First-principles data

## ZrMn3Zn9 in C2/m
DFT (r2SCAN) results
net magnetization: 0.0 μB per atom

## rocksalt CaO
DFT (r2SCAN) results
net magnetization: 0.0 μB per atom

## Hf2PtAg3 in P4mm
DFT (r2SCAN) results
net magnetization: 0.0 μB per atom

## InNbTe3 in P3
r2SCAN+rVV10 results
remark: the magnetic order is undecided
net magnetization: 0.1 μB per atom

## VMo2Te4 in P-1, with the lattice vectors of Ti2VTe4
DFT-PBEsol results
net magnetization: 0.0 μB per atom

## Al4RhCeSi2 in P4/mmm
DFT (r2SCAN) results
net magnetization: 0.0 μB per atom

## Pb3Ca2O8 in C2/m
DFT (r2SCAN) results
net magnetization: 0.0 μB per atom

## Mo2TaO8 in Cm
r2SCAN+U results
net magnetization: 0.0 μB per atom

## Co3P2 in P-4m2
DFT (r2SCAN) results
net magnetization: 0.0 μB per atom

## Fe2PbO4 in Pnma
r2SCAN+U results
net magnetization: 0.0 μB per atom

## Ti5Sc2B8C3 in P3m1
DFT (r2SCAN) results
net magnetization: 0.0 μB per atom

## Tb6OsO12 in R-3
DFT (r2SCAN) results
remark: 4f moments left out; the magnetic order is undecided
net magnetization: 0.1 μB per atom

## Sc6La17SbO36 in P1
DFT-PBEsol results
net magnetization: 0.0 μB per atom

## Np2SrRb2O7 in I4/mmm
r2SCAN+U results
net magnetization: 0.0 μB per atom

## Ir4Ti3Mg in R-3m
DFT (r2SCAN) results
net magnetization: 0.2 μB per atom

## HgCuTe2 in I-42d
HSE06+D3 results
net magnetization: 0.0 μB per atom

## HBO2 in P1
DFT (r2SCAN) results
net magnetization: 0.0 μB per atom

## Cu2Li in Fd-3m
r2SCAN+rVV10 results
net magnetization: 0.0 μB per atom

## CoFe3 in Imma
DFT (r2SCAN) results
net magnetization: 2.5 μB per atom
observed: CoFe3 (phase not stated): saturation moment per atom 2.5 μB (approximate peak value of Fe-Co alloys near this composition)

## AlNb6Ti8 in R-3
DFT (r2SCAN) results
net magnetization: 0.0 μB per atom

## NiSe in R-3m
r2SCAN+rVV10 results
net magnetization: 0.0 μB per atom

## AgAu2NpSe6 in C2/m
r2SCAN+rVV10 results
remark: the magnetic order is undecided
net magnetization: 0.0 μB per atom

## PaGeSe3 in Pmc2_1
r2SCAN+rVV10 results
net magnetization: 0.0 μB per atom

## LaCuAsO in P4/nmm
DFT (r2SCAN) results
net magnetization: 0.0 μB per atom

## FeMn2O4 in C2/m
r2SCAN+U results
net magnetization: 0.6 μB per atom
observed: FeMn2O4 (spinel): saturation moment per atom 0.221 μB

## CrMgF5 in Immm
r2SCAN+U results
net magnetization: 0.0 μB per atom

## Ta7BiO19 in P-6c2
DFT (r2SCAN) results
net magnetization: 0.0 μB per atom

## Os2MgO6 in C2/m
DFT (r2SCAN) results
net magnetization: 0.0 μB per atom

## K3Np3SnSe8 in R-3m
r2SCAN+rVV10 results
net magnetization: 0.0 μB per atom

## CuLi2O2 in C2/m
r2SCAN+U results
net magnetization: 0.0 μB per atom
observed: CuLi2O2 (Immm): saturation moment per atom 0.198 μB (single crystal, in a saturating field, 1.45 K, pulsed-field magnetization to 60 T)

## Al2V8Nb in C2/m
DFT (r2SCAN) results
net magnetization: 0.0 μB per atom

## Zn3CuHf4 in P4/mmm
DFT (r2SCAN) results
net magnetization: 0.0 μB per atom